First-principles data

Mo(NH3)4O(OH)·2H2O in Cm
functional: r²SCAN+rVV10
volume: 7.9 Å3/atom

L11 PtCu in R-3m
functional: r²SCAN+SOC
volume: 13.6 Å3/atom

Hg2GaCl5 in P2/c, monoclinic
functional: r²SCAN+rVV10
volume: 27.0 Å3/atom

BaPbScTaO6 in R3m, rhombohedral
functional: r²SCAN
volume: 13.9 Å3/atom

SrZn2MoN4 in I-42m, tetragonal
functional: r²SCAN
volume: 13.4 Å3/atom

CrNi3Ir in P21/m, monoclinic
functional: r²SCAN
volume: 11.8 Å3/atom

KSb(CO3)2 in C2/c, monoclinic
functional: r²SCAN
volume: 15.1 Å3/atom

LiPuBr3 in P21/m, monoclinic
functional: r²SCAN+U
volume: 32.5 Å3/atom

AmTe in Fm-3m
functional: r²SCAN+rVV10
volume: 33.0 Å3/atom

WRu5Si4 in P4/mmm, tetragonal
functional: r²SCAN
volume: 12.8 Å3/atom

Ta3Nb2W3 in Immm, orthorhombic
functional: HISS
volume: 17.0 Å3/atom

BaPtZn in P63/mmc, +2% uniaxial strain along [11-20]
functional: PET-OMat-S (machine-learned potential)
volume: 27.0 Å3/atom

LiZn2AlSe4 in I-4
functional: LDA
volume: 21.7 Å3/atom

FeSi4P4 in P1, triclinic
functional: r²SCAN
volume: 15.9 Å3/atom

CsInH4 in F-43m
functional: SCAN+rVV10
volume: 21.6 Å3/atom

La3FeSn in P4mm, tetragonal
functional: HSE06
volume: 28.9 Å3/atom

Ni3Pt11 in P2/m
functional: r²SCAN
volume: 14.6 Å3/atom

ScTaB4 in P6/mmm, hexagonal, spin-paired calculation
functional: r²SCAN
volume: 9.4 Å3/atom

SrCuScSe3 in Cmcm, orthorhombic
functional: r²SCAN
volume: 22.7 Å3/atom

KMnNpCl6 in P-31c, trigonal
functional: r²SCAN+U
volume: 31.0 Å3/atom

Rh2NbSn in I4/mmm, tetragonal
functional: r²SCAN
volume: 16.1 Å3/atom

W4Se5Te3 in P3m1
functional: rev-vdW-DF2
volume: 22.4 Å3/atom

monoclinic palladium diselenide
functional: HSE06
volume: 21.2 Å3/atom
expt.: PdSe2 (Pbca): volume = 21.20 Å³/atom (diffraction)

niobium sesquioxide in C2/c, monoclinic
functional: r²SCAN
volume: 11.3 Å3/atom

Ba2SrO3 in C2/m, monoclinic, C2/m site ordering
functional: LDA
volume: 18.9 Å3/atom

Li2CoW2O8 in P-1, triclinic
functional: r²SCAN+U
volume: 10.4 Å3/atom
expt.: volume = 10.49 Å³/atom (diffraction)

PtSe in R-3m
functional: rev-vdW-DF2
volume: 19.9 Å3/atom

Bi2Ge3O9 in P63/m, hexagonal
functional: r²SCAN+rVV10
volume: 14.7 Å3/atom
expt.: volume = 14.86 Å³/atom (diffraction)

ErAsSe in Pnma
functional: r²SCAN+rVV10
volume: 21.4 Å3/atom

ordered Hf0.25Zr0.25Ti0.5NiGe in Pm, monoclinic
functional: PBEsol
volume: 15.5 Å3/atom

Sn5S2Br6 in C2/m, monoclinic
functional: r²SCAN+rVV10
volume: 29.6 Å3/atom

rhombohedral AgBiSe2 in R-3m
functional: r²SCAN
volume: 24.9 Å3/atom
expt.: volume = 24.77 Å³/atom (diffraction)